DFT results

crystal & symmetry & case & theory & remark & result & lab value \\
\hline
TiZn$_{2}$In & P4/mmm & - & r2SCAN meta-GGA & - & density 7.39 g/cc; decomposition energy (negative if stable) -2 meV/atom; energy of cohesion 2.73 eV atom⁻¹; N(E$_{F}$) 0.42 per eV per atom & - \\
Pm-3m NbIr3(111) on P63/mmc Ru(0001) & - & - & r²SCAN+rVV10 & - & work of separation 6.05 J/m²; d$_{min}$ (film–substrate) 2.67 Å; contact potential across the interface 0.273 eV & - \\
YTh2 & P6/mmm & - & r2SCAN meta-GGA & - & magnetization M 0.00 Bohr magnetons per atom & - \\
CdSbP & C2 & holes & HSE06 + SOC & - & peak τ-scaled power factor σS²/τ at 300 K 15 ×10¹⁰ W/(m K² s); peak τ-scaled power factor σS²/τ at 600 K 38 ×10¹⁰ W/(m K² s); peak τ-scaled power factor σS²/τ at 900 K 62 ×10¹⁰ W/(m K² s) & - \\
Al2Te2Se & Imm2 & - & r²SCAN+rVV10 & - & magnetization M 0.00 Bohr magnetons per atom & - \\
Sc$_{8}$Ru$_{2}$Ag & Imm2 & - & r2SCAN meta-GGA & - & single-crystal elastic constant C11 107 GPa; single-crystal elastic constant C12 64.2 GPa; single-crystal elastic constant C13 61.8 GPa; single-crystal elastic constant C22 125 GPa; single-crystal elastic constant C23 66.7 GPa; single-crystal elastic constant C33 137 GPa & - \\
Sc$_{3}$In$_{2}$Al & P4/mmm & - & DFT (PBEsol) & - & plasma frequency per spin channel 2.4 eV; Fermi-level DOS for each spin direction 0.29 per eV per atom; electron-phonon coupling strength for carriers of either spin 0.26; transport electron-phonon coupling constant for each spin channel 0.28 & - \\
Ti2Au & I4/mmm & (001) surface, 16.7 Å film & HSE03 & doubtful: it includes the strain energy of another functional's geometry & surface energy γ 3.13 J/m² & - \\
cassiterite (tin dioxide) & - & - & MS2 & - & compressional wave velocity v$_{p}$ 6.74 km s⁻¹; shear wave velocity 3.66 km s⁻¹; Debye temp. 512 K & longitudinal speed of sound = 6.91 km/s (polycrystal, ultrasonic), transverse speed of sound = 3.75 km/s (polycrystal, ultrasonic), Debye temperature = 570 K \\
Rb$_{4}$AuI$_{2}$Br & P2/m & - & r²SCAN+rVV10 & - & electric field gradient V$_{zz}$ at Br -1.32 ×10²¹ V/m²; EFG asymmetry parameter η at the Br site 0.02; magnitude of C$_{Q}$(Br) 9.82 MHz; highest ν$_{NQR}$(Br) 4.91 MHz & - \\
TaWCr2 & Fm-3m & - & r2SCAN meta-GGA & - & shear modulus μ 109 GPa; modulus of elasticity in tension 288 GPa; Poisson ratio 0.32; density 13.8 g/cc; K 267 GPa; A$_{U}$ 0.52 & - \\
KMgPuCl$_{6}$ & P-31c & - & r²SCAN+U & - & electric field gradient V$_{zz}$ at K -0.36 ×10²¹ V/m²; EFG asymmetry parameter η at the K site 0.24; magnitude of C$_{Q}$(K) 0.525 MHz; highest ν$_{NQR}$(K) 0.265 MHz; electric field gradient V$_{zz}$ at Mg -0.064 ×10²¹ V/m²; EFG asymmetry parameter η at the Mg site 0.45 & - \\
Re3S5Te & Cm & - & r²SCAN+D3(BJ) & - & lowest Γ-point phonon frequency excluding acoustic modes (imaginary reported as negative) -72.29 1/cm & - \\
NaLiPdF6 & P312 & - & DFT (PBEsol) & doubtful & hole effective mass (harmonic mean over directions) 6.068 m₀ & - \\
ScInS$_{2}$ & R-3m & Mg replacing Sc, in the growth that favours it most & r²SCAN with HSE06 band edges & - & defect formation energy at mid-gap 0.26 eV & - \\
PbSnSSe (010) surface & Cm & 6.3 Å film & vdW-DF2 & - & calculated band gap 0.54 eV & - \\
Na$_{2}$CuSi$_{4}$O$_{10}$ & P-1 & - & r2SCAN meta-GGA & - & single-crystal elastic constant C11 179 GPa; single-crystal elastic constant C12 30.0 GPa; single-crystal elastic constant C13 36.2 GPa; single-crystal elastic constant C22 59.4 GPa; single-crystal elastic constant C23 32.1 GPa; single-crystal elastic constant C33 181 GPa & - \\
ZrFe$_{6}$Ge$_{4}$ (01-12) surface & R-3m & terminated by Ge over 2 Fe & r2SCAN meta-GGA & - & vacuum work function 4.65 eV & - \\
Al$_{2}$MoO$_{6}$ & P4$_{2}$/mnm & - & r2SCAN meta-GGA & - & electronic contribution to the dielectric constant from r2SCAN 5.24 & - \\
cobaltite (cobalt sulfarsenide) & - & at 600 K & r2SCAN meta-GGA & - & phonon frequency below which 50% of the heat is carried for a grain size of 100 nm 124 1/cm; phonon frequency below which 90% of the heat is carried for a grain size of 100 nm 239 1/cm & - \\
TiMo$_{2}$SiN$_{2}$ & P4mm & - & r²SCAN+rVV10 & - & calculated band gap 0.00 eV & - \\
Mn$_{2}$O(BO$_{3}$) & P2$_{1}$/c & - & HSE06 hybrid DFT & - & κ-weighted median phonon MFP (HSE06, BTE, 300 K) 22.3 nm; four-phonon scattering fraction for heat-carrying phonons at 300 K (BTE, HSE06) 10.2 % & - \\
KAgHgBr$_{6}$ & P1 & - & HSE06 hybrid DFT & - & calculated band gap 2.57 eV & - \\
K2GeSi6O15 & Cc & - & r2SCAN meta-GGA & - & electron effective mass m$_{e}$* at 12° from the (001) normal 0.49 m₀; m$_{e}$*[010] 0.50 m₀; electron effective mass along a direction 12° from [100] 0.51 m₀ & - \\
Y$_{3}$Sn$_{2}$ & P4/mbm & - & r2SCAN meta-GGA & - & density 5.86 g/cc & - \\
ScWMo$_{4}$ & C2/m & -2% uniaxial strain along [001] & DFT (PBEsol) & - & mean atomic volume 15.8 Å³/atom & - \\
Ag$_{2}$Be$_{2}$F$_{7}$ & C2/m & - & r2SCAN meta-GGA & - & distance to the convex hull 13 meV/atom; energy of cohesion 4.25 eV atom⁻¹; density 4.34 g/cc & - \\
MgAg$_{2}$Au & I-4m2 & - & r2SCAN meta-GGA & - & N_4d(E$_{F}$) of Ag in states/(eV·Ag atom) 0.036; N_5d(E$_{F}$) of Au in states/(eV·Au atom) 0.057 & - \\
BaMgGaSn$_{2}$ & I-4m2 & - & HSE06 hybrid DFT & - & near-Fermi-level density of states (DOS, window half-width ≈ 0.2 eV) 0.381 states/eV per atom & - \\
AlPSe$_{2}$S$_{2}$ & P222 & - & r²SCAN + SOC & - & intrinsic conductivity per unit relaxation time (σ/τ) at T = 900 K 5.6e-05 ×10¹⁸ per Ω m s & - \\
tin(IV) pyrophosphate & P2$_{1}$/c & - & r2SCAN meta-GGA & - & electric field gradient V$_{zz}$ at Sn -3.04 ×10²¹ V/m²; EFG asymmetry parameter η at the Sn site 0.94 & - \\
BiIn$_{2}$GaS$_{6}$ & P2$_{1}$/m & - & r²SCAN+rVV10 & - & density 4.99 g/cc; decomposition energy (negative if stable) -3 meV/atom; energy of cohesion 3.65 eV atom⁻¹ & - \\